Simulation summary

We ran r2SCAN on InGa12Al6 [R-3m] and found that its bulk modulus K is 62 GPa.
When BiScS2 [P1] is calculated with r2SCAN+rVV10, the bulk modulus K is 46 GPa.
We ran r2SCAN on Y6IrO12 [R-3] and found that its bulk modulus K is 155 GPa.
When Ta2VPt [Ama2] is calculated with r2SCAN, the bulk modulus K is 227 GPa.
We ran PBEsol on MnNiCu2 [I-4m2] and found that its bulk modulus K is 172 GPa.
When ordered SrGe0.75Si0.25 [Pmm2] is calculated with r2SCAN, the bulk modulus K is 43 GPa.
When Ti4ZnGe7 [I-4m2] is calculated with r2SCAN, the bulk modulus K is 119 GPa.
When ZrCoRh2 [P4/mmm] is calculated with r2SCAN, the bulk modulus K is 198 GPa.
We ran PET-MAD-S 1.6 (machine-learned potential) on Ca3MgRh4N4 [I-42m] and found that its bulk modulus K is 127 GPa.
When YNiIn2 [Cmcm] is calculated with r2SCAN, the bulk modulus K is 89 GPa.
When Zn2InSbO6 [R3] is calculated with r2SCAN, the bulk modulus K is 184 GPa.
When La4AsN2Te2 [C2/m] is calculated with r2SCAN+rVV10, the bulk modulus K is 53 GPa.
We ran r2SCAN on Au2SnSb [P4/mmm] and found that its bulk modulus K is 86 GPa.
When ordered CaMg1.5Zn0.5 [R-3m] is calculated with r2SCAN, the bulk modulus K is 34 GPa.
When Na5MnS4 [Pmmn] is calculated with r2SCAN, the bulk modulus K is 30 GPa.
When Pu2Mo2C3 [C2/m] is calculated with r2SCAN, the bulk modulus K is 150 GPa.
We ran r2SCAN on Mg2Rh5AlB2 [P4/mbm] and found that its bulk modulus K is 197 GPa.
We ran r2SCAN on VMnP [Pnma] and found that its bulk modulus K is 180 GPa.
When Cu3GeSe4 [I-42m] is calculated with r2SCAN, the bulk modulus K is 72 GPa.
Experimentally, BiSb3Te6 (alloy, R-3m) has a bulk modulus of 39 GPa (ultrasonic pulse-echo). When BiSb3Te6 [P21/m] is calculated with r2SCAN+rVV10, the bulk modulus K is 25 GPa.
When Mg3NiO4 [Cm] is calculated with r2SCAN+U, the bulk modulus K is 130 GPa.
When PrCoGe2 [Cmcm] is calculated with r2SCAN, the bulk modulus K is 96 GPa.
When SrSb2SnO6 [R3] is calculated with r2SCAN (remark: doubtful), the bulk modulus K is 61 GPa.
When Be3In2Si6O18 [P6/mcc] is calculated with r2SCAN, the bulk modulus K is 170 GPa.
When HfFeGe [P63/mmc] is calculated with MACE-MPA-0 (machine-learned potential), the bulk modulus K is 129 GPa.
We ran r2SCAN on NbV2C [Cmcm] and found that its bulk modulus K is 256 GPa.
When Hf3MoAl2 [P-3m1] is calculated with MACE-MPA-0 (machine-learned potential), the bulk modulus K is 157 GPa.
We ran r2SCAN on CoZr2S4 [Cm] and found that its bulk modulus K is 69 GPa.
When MgZnSi [P63/mmc] is calculated with r2SCAN, the bulk modulus K is 67 GPa.
We ran r2SCAN on Ho2Au3 [I4/mmm] and found that its bulk modulus K is 104 GPa.
We ran PBEsol on HgZnSSe [P63mc] and found that its bulk modulus K is 62 GPa.
We ran r2SCAN+rVV10 on BaAu2Bi2 [P21/m] and found that its bulk modulus K is 64 GPa.